Computed values

Formula, Space group, System, Functional, Result, experiment
HfSiO4, I41/amd, temperature: 300, r²SCAN, r2SCAN BTE lattice thermal conductivity along c at 300 K 22.26 W m⁻¹ K⁻¹, "thermal conductivity = 11 W/(m K) (polycrystal, 295 K)"
La2AlI3 (lanthanum aluminum iodide), P-6m2, (0001) face, r²SCAN, surface formation energy 0.02 J m-2, -
P-3m1 CaMg2Sb2(0001)/Cmcm La3TaO7(110) stack, -, -, r2SCAN+rVV10, work per unit area to separate the interface into two free surfaces 1.48 J m-2; shortest film–substrate distance 1.98 angstrom; interfacial dipole 2.08 eV, -
NaCl-type YbS, -, -, revPBE+D3, aggregate shear modulus 57.6 GPa; Young's modulus of a randomly oriented polycrystal 135 GPa; polycrystalline Poisson's ratio ν 0.173; second-order elastic constant C11 203 GPa; second-order elastic constant C12 1.9 GPa; second-order elastic constant C13 1.9 GPa, -